| Compound | Space group | System | Functional | Remark | Result | experiment |
|---|---|---|---|---|---|---|
| tetragonal tantalum vanadium oxide Ta9VO25 | I-4 | Si_V defect | r2SCAN with HSE06 band edges | further charges may be stable | number of unpaired spins in charge state 0 1; number of unpaired spins in charge state -1 0.00 | - |
| monoclinic C4H12Ag2N4O8Pt | P2_1/c | under 1 GPa pressure | r2SCAN+D3(BJ) | - | mean atomic volume 9.5 Å3/atom | C4H12Ag2N4O8Pt (P21/c) at ambient pressure: volume = 10.39 Å³/atom (120 K, diffraction) |
| tetragonal calcium rhodium arsenide CaRhAs2 | I4/mmm | - | r2SCAN | - | real part of the relative permittivity at 633 nm -2.2; absorptive part ε2 of the complex permittivity for 633 nm light 11 | - |
| bixbyite In2O3 | Ia-3 | In vacancy | r2SCAN | - | (3-/0) CTL above the VBM 1.30 eV | - |
| tetragonal strontium copper sulfide SrCu2S2 | I4_1/amd | - | r2SCAN | - | magnetic moment per atom 0.00 Bohr magnetons per atom | - |
| trigonal Ba2H3Cl | P-3m1 | - | r2SCAN | - | effective mass of holes in the a–b plane 0.33 m₀; hole mass parallel to the c-axis 37 m₀ | - |
| tetragonal iron cobalt indium carbide FeCo2InC | P4/mmm | - | r2SCAN | - | resistivity × MFP, worst axis 14.8 ×10⁻¹⁶ Ω m²; degree of transport spin polarisation 56 % | - |
| Ti2Nb5Mo | I4/mmm | - | r2SCAN | - | nearest-neighbour bond length d(Nb–Mo) 2.79 angstrom; shortest Nb–Nb distance 2.79 angstrom; nearest-neighbour bond length d(Ti–Nb) 2.87 angstrom | - |
| orthorhombic copper scandium tin sulfide CuScSnS3 | Cmc2_1 | - | r2SCAN | - | incompressibility 45 GPa | - |
| Ruddlesden-Popper Ca3Ti2O7 | - | - | r2SCAN | - | largest linear electro-optic coefficient 33.9 pm/V; maximum electro-optic figure of merit n³r 370 pm/V; max. EO figure of merit n³r/εr (εr parallel to the field) 4.56 pm/V | - |
| SmRu4B4 | I41/acd | - | r2SCAN | - | unscreened Drude plasma energy 2.29 eV; lowest of the three principal unscreened plasma energies 1.72 eV; lowest plasmon frequency 20.96 eV; solar energy absorption of an opaque layer 44 %; T_vis of a 10 nm film 17 %; width of the hyperbolic region 0.00 eV | - |
| Cd4SeTe3 | Pm | -1% biaxial strain in the (001) plane | r2SCAN | - | strain energy Es 1.320 meV/atom; ⟨σ∥⟩ (tension positive) -0.630 GPa | - |